Compound & Space group & System & Theory & Remark & Result & measured \\
\hline
indium(III) nitride & R3m & - & PBEsol & - & ΔE$_f$ 0.0 eV atom⁻¹ & InN (P63mc): formation enthalpy -4.8 kcal/mol (298 K) \\
PbO-type iron(II) selenide & - & - & r2SCAN+D4 & in its own antiferromagnetic order & magnetic moment 0.0 Bohr magnetons per atom & - \\
Rb$_2$Te$_5$ & C2/m & (001) surface, 15.3 Å slab & LDA & - & valence band maximum below the vacuum level 3.5 eV & - \\
Ca(VO)$_2$(PO$_4$)$_2$ & Fdd2 & - & r2SCAN+U & - & stiffness coefficient c$_{44}$ 69.3 GPa; stiffness coefficient c$_{55}$ 99.1 GPa; stiffness coefficient c$_{66}$ 79.5 GPa & - \\
RbLaPd$_2$H$_6$ & C2/c & - & r2SCAN & - & NN Pd–H separation 1.71 Å; NN La–H separation 2.45 Å; NN Rb–H separation 2.85 Å & - \\
YScGa & P4/nmm & - & HSEsol & - & calculated band gap 0.0 eV & - \\
spinel Sn3N4 & Fd-3m & Sn vacancy, site 16d at 0.5 0.5 0.5, in equilibrium with the phases into which the crystal would decompose & r2SCAN with HSE06 band edges & further charges may be stable & defect formation energy at the valence band maximum (q = -2) 10.61 eV; defect formation energy at the valence band maximum (q = -3) 12.37 eV & - \\
PbTiAlSnO$_6$ & Pm & - & LAK & - & calculated band gap 0.0 eV & - \\
SrGa$_2$Ge$_2$O$_8$ & P2$_1$/c & N-on-O substitution, 4e (0.26, 0.63, 0.0) & r2SCAN with HSE06 band edges & further charges may be stable & number of singly occupied orbitals in the +3 charge state 0.00; number of singly occupied orbitals in the +2 charge state 1; number of singly occupied orbitals in the +1 charge state 2; number of singly occupied orbitals in the 0 charge state 1; number of singly occupied orbitals in the -1 charge state 0.00 & - \\
amorphous Hf2Si2O5N2 & - & Pt on Si's site, mean over sites & HSE06 & this method missed its lab check in oxides; a learned potential made the glass; often inside a band & E$_{vert}$(-2→-3) referenced to the valence band maximum 4.79 eV; vertical transition level (-2 → -3), depth below the conduction band minimum -0.33 eV & - \\
zirconium tungstate & C2/c & - & r2SCAN+rVV10 & - & density ρ 6.97 g/cm³; formation energy with respect to competing phases 30 meV/atom; cohesive energy of the solid 6.85 eV atom⁻¹ & ZrW2O8 (P213): density 5.072 g/cm³ \\
V$_{11}$Mn & Immm & - & HSE06 & doubtful: it relaxed to a cell whose proportions differ from the given one's by over 8% & D(E) averaged from about 0.4 eV below to about 0.4 eV above E$_F$ 0.848 states/eV per atom & - \\
La$_2$GeTiO$_6$ & R$\bar{3}$ & - & MS0 & - & ΔE$_f$ -3.0 eV atom⁻¹ & - \\
NaCaCrCl$_6$ & P$\bar{3}$1c & - & r2SCAN+U+rVV10 & - & V$_{zz}$ at the Na nucleus -0.013 ×10²¹ V/m²; asymmetry parameter of the electric field gradient at Na 0.00; magnitude of the Na quadrupole coupling constant 0.033 MHz; highest nuclear quadrupole resonance frequency of sodium 0.016 MHz; V$_{zz}$ at the Ca nucleus 1.41 ×10²¹ V/m²; asymmetry parameter of the electric field gradient at Ca 0.00 & - \\
TiTa$_7$Fe$_4$Ir$_6$Sn$_8$ & R3m & - & r2SCAN & - & G 82 GPa; elastic modulus (E) 213 GPa & - \\
Na$_2$BaMg(PO$_4$)$_2$ & P$\bar{3}$ & n-type carriers & r2SCAN + spin-orbit coupling & - & Seebeck coefficient at 600 K and a carrier concentration of 1e+18 cm⁻³ -486 μV K⁻¹; Seebeck coefficient at 600 K and a carrier concentration of 1e+19 cm⁻³ -290 μV K⁻¹; Seebeck coefficient at 600 K and a carrier concentration of 1e+20 cm⁻³ -118 μV K⁻¹ & - \\
CaAl$_4$ & I4/mmm & (001) surface, outermost layer half a layer of Ca, subsurface Al & r2SCAN & - & electron work function 3.6 eV & - \\
hexagonal GST-147 & - & - & r2SCAN+rVV10 & - & G 22.7 GPa; elastic modulus (E) 55.6 GPa & - \\
AlB2-type TiB2 & P6/mmm & - & PBEsol & doubtful & Drude plasma energy ħω_p averaged over directions 3.588 eV; Drude plasma frequency for light polarized along c 3.365 eV & - \\
BaF$_3$ & R$\bar{3}$m & - & r2SCAN & - & E$_{hull}$ 13 meV/atom; cohesive energy of the solid 4.30 eV atom⁻¹; density ρ 5.36 g/cm³ & - \\
mercury(II) cyanamide & P2$_1$/c & ε_[001] = +2.4%, uniaxial & rVV10 & - & average volume per atom 16 Å^3/atom & unstrained HgCN2 (P21/c): volume 15.25 Å³/atom (diffraction) \\
K$_5$(O$_2$)Br$_3$ & C2/m & - & BSE on r2SCAN & - & oxygen K-edge XANES linear dichroic signal 16.16 Mb; E$_{CBM}$ − E$_{peak}$ for the first O K-edge XANES peak (BSE) 3.2 eV & - \\
HfAs2O7 & P21/c & F on O's site, site 4e at 0.46 0.07 0.36 & HSE06 & - & charge-state transition level (-1/+1) referenced to the VBM 3.33 eV; charge-state transition level (-1/+1) under the CBM 2.92 eV & - \\
InSiTe$_3$ & - & two-dimensional crystal & HSEsol & - & valence band maximum below the vacuum level 5.7 eV & - \\
γ-trititanium pentoxide & - & - & GW (G₀W₀@HSE06) & - & calculated minimum direct energy gap 0.77 eV; calculated E$_g$^SOC 0.76 eV; VBM splitting between the two spin channels 4.17 eV; absolute energy difference between the majority- and minority-spin CBMs 0.07 eV; QP weight at the VBM 0.69; quasiparticle renormalization factor Z at the CBM 0.71 & Ti3O5 (C2/m): band gap 0.3 eV (single crystal, 295 K, onset of optical conductivity from polarized reflectivity), band gap 0.14 eV \\
LuCuAsO & P4/nmm & - & r2SCAN & - & average volume per atom 16 Å^3/atom & - \\
ordered MnAs$_{0.25}$P$_{0.75}$ & Pmm2 & - & r2SCAN & - & free-carrier plasma frequency 2.15 eV; rms Fermi velocity ⟨v_F²⟩^(1/2) 2.45 ×10⁵ m/s; ρ$_0$ × λ 28.1 ×10⁻¹⁶ Ω m²; lowest Drude plasma frequency 1.92 eV; highest plasma frequency ω$_p$ in any direction 2.41 eV; product of resistivity and electron mean free path along the most favourable axis 23.4 ×10⁻¹⁶ Ω m² & - \\
Y$_3$Sc$_2$In$_2$N$_7$ & I4/mmm & - & r2SCAN & - & electron effective mass m* 0.27 m_0 & - \\
Hf$_3$ScPd$_2$Au$_6$ & I4mm & - & vdW-DF-cx & - & D(E) averaged from about 0.4 eV below to about 0.4 eV above E$_F$ 0.364 states/eV per atom & - \\
BN & Fmm2 & - & r2SCAN+rVV10 shifted to the HSE06 gap & - & direct optical absorption onset E$_{onset}$ at 1 μm⁻¹ 5.92 eV; calculated onset energy in excess of the band gap E$_g$ 1.24 eV; direct optical absorption onset E$_{onset}$ at 10 μm⁻¹ 5.94 eV; direct absorption coefficient at 589 nm 0.00 per μm; theoretical maximum power conversion efficiency of a 0.5 μm thick solar cell from direct absorption 0.0 % & - \\
PbBeZnSe$_3$ & P3m1 & - & PBEsol & - & ΔE$_f$ -0.5 eV atom⁻¹ & - \\
Ag$_2$GaSe$_2$S & Cc & - & r2SCAN & metallic, and in good metals electrons carry most of the heat & ratio of bulk modulus to shear modulus 4.86; v$_l$ 3.71 km s⁻¹; speed of sound (transverse waves) 1.49 km s⁻¹; average speed of sound 1.69 km s⁻¹; θ$_{Debye}$ 174 K; minimal lattice thermal conductivity (k$_{min}$) 0.45 W m⁻¹ K⁻¹ & - \\